When the (10-14) surface of Ba2NCl (R-3m) (ending in Ba over NCl, from the bulk band edges) is calculated with r2SCAN+rVV10, the CBM depth below vacuum is 1.25 eV. We ran r2SCAN+rVV10 on Fm-3m HfN(100) on Fm-3m Li2Se(110) (remark: this method failed a lab check: work of separation) and found that its ideal work of separation is 0.655 J/m2. When In2ZrNb2S6 (R32) is calculated with r2SCAN+rVV10, the maximum ρλ over the transport axes is 333 ×10⁻¹⁶ Ω m² and the spin polarization P of the electric current is 7 %. We ran r²SCAN on Sn3AgY3 (C2/m) and found that its shear modulus G is 38.5 GPa, its modulus of elasticity is 98.1 GPa, its negative ratio of transverse to axial strain is 0.27, its crystal density is 6.68 g cm⁻³, its bulk modulus of elasticity is 72.1 GPa and its Ranganathan–Ostoja-Starzewski anisotropy index is 0.31. We ran r2SCAN+SOC on VTa2Ca2O8 (C2/c) and found that its μ_orb of V (spins ∥ b) is -0.031 Bohr magnetons. When Dion–Jacobson Nb2PrRbO7 (Imma) is calculated with r²SCAN (remark: has imaginary modes; without LO-TO splitting), the highest Γ-point phonon frequency is 938 cm^-1. When AlInTe3 (Cc) is calculated with r2SCAN+rVV10, the crystal density is 5.13 g cm⁻³, the energy relative to competing phases is -1 meV/atom and the cohesive energy is 3.25 eV/atom. When In2Ba4Te2Se5 (P4/mbm) is calculated with r2SCAN+rVV10, the centroid of the Ba-projected phonon DOS is 81 cm^-1, the centroid of the In-projected phonon DOS is 125 cm^-1, the centroid of the Te-projected phonon DOS is 92 cm^-1 and the centroid of the Se-projected phonon DOS is 121 cm^-1. When AgIr2Mg8 (C2/m) is calculated with r²SCAN, the maximum ρλ over the transport axes is 17.8 ×10⁻¹⁶ Ω m². We ran r²SCAN on Hf3C2N (P-3m1) and found that its ωp is 5.5 eV, its rms Fermi velocity is 0.98 ×10⁶ m/s, its ħω_ln is 35 meV, its Allen–Dynes root-mean-square phonon frequency ω2 is 51 meV, its EPC constant λ × second moment of the phonon energy ⟨ω²⟩ is 730 meV² and its phonon energy at which the cumulative electron-phonon coupling λ(ω) reaches half its total is 49 meV. We ran r²SCAN on Mo2AcNaO8 (I-4) and found that its computed energy gap is 4.11 eV. We ran r²SCAN on ZnCu4Ti (F-43m) and found that its density of states at the Fermi level is 0.26 per eV per atom. When Sn2Ga2Ag3 (P-1) is calculated with r²SCAN, the imaginary part of the interband dielectric function at 0.5 eV is 86, the imaginary part of the interband dielectric function at 0.75 eV is 63, the imaginary part of the interband dielectric function at 1 eV is 59, the imaginary part of the interband dielectric function at 1.25 eV is 50, the imaginary part of the interband dielectric function at 1.5 eV is 37 and the imaginary part of the interband dielectric function at 2 eV is 17. We ran r²SCAN on Pb7Tl2 (P-31m) and found that its width of the photon-energy range with hyperbolic dispersion is 0.00 eV and its average imaginary part of the interband relative permittivity (800–2500 nm) is 35. When In vacancy in InGaN2 (I-42d) is calculated with r2SCAN with HSE06 band edges (remark: further charges may be stable), the 0–0 transition energy for hole capture starting from charge state +2 is 0.94 eV, the dFC (hole capture, initial charge state +2) is 0.44 eV, the PL peak position for radiative hole capture by the +2 charge state is 0.50 eV and the emission bandwidth at 300 K for hole capture by a center of charge +2 is 0.41 eV. When PdSr3Si2 (P2_1/c) is calculated with r2SCAN shifted to the HSE06 gap, the computed absorption edge offset above Eg is 0.12 eV, the direct optical absorption onset E_onset at 10 μm⁻¹ is 0.71 eV, the coefficient of direct absorption for 589 nm light is 46 per μm and the photovoltaic efficiency limit of a 0.5 μm film from direct optical transitions is 2.4 %. When ZrSrAs2O8 (C2/m) is calculated with PBE0+SOC, the computed Eg^dir is 6.239 eV. When ZrY3Sb4 (Cmmm) is calculated with r2SCAN+rVV10, the spectral reflectance R(λ) at 450 nm is 38 %, the spectral reflectance R(λ) at 550 nm is 43 %, the spectral reflectance R(λ) at 633 nm is 41 % and the spectral reflectance R(λ) at 650 nm is 41 %. When SnSe (I4/m) is calculated with r2SCAN+rVV10, the m* of holes parallel to the (001) plane is 0.37 m0 and the effective mass of holes in the c direction is 3.5 m0. Experiment gives SnSe (orthorhombic layered, Pnma) a hole mass of 0.24 m_e (along c, 77 K, ARPES). Experiment gives SnSe (orthorhombic, Pnma) a hole mass of 0.15 m_e (density-of-states). When IrTl2K2O6 (C2/m) is calculated with HSE06, the largest absolute integrated magnetization in any Ir atomic sphere is 0.57 Bohr magnetons. When FeY6Br10 (P-1) is calculated with r2SCAN+rVV10, the effective density of states in the valence band at 300 K is 1.8e+20 per cm³, the separation of the two highest valence bands in the VBM spin channel is 1.11 eV and the magnitude of the VBM offset between spin channels is 0.25 eV. We ran r2SCAN+rVV10 on ZrAu2Cs2Te4 (C222) and found that its B/G ratio is 1.79, its longitudinal sound velocity is 2.66 km/s, its vt is 1.50 km/s, its average sound velocity is 1.67 km/s, its Debye temperature TD is 152 K and its minimum phonon thermal conductivity is 0.30 W/m-K. When HgAg2SiS2Se2 (Fmm2) is calculated with LDA, the ΔEf is -0.31 eV/atom. We ran r²SCAN on SnV3 (Pm-3n) and found that its electron occupation of the 3d subshell per vanadium atom is 4.0, its EF-referenced center of mass of the occupied V 3d partial DOS is -1.63 eV, its electron occupation of the 5s subshell per tin atom is 1.3, its EF-referenced center of mass of the occupied Sn 5s partial DOS is -8.69 eV, its electron occupation of the 5p subshell per tin atom is 3.3 and its EF-referenced center of mass of the occupied Sn 5p partial DOS is -3.52 eV.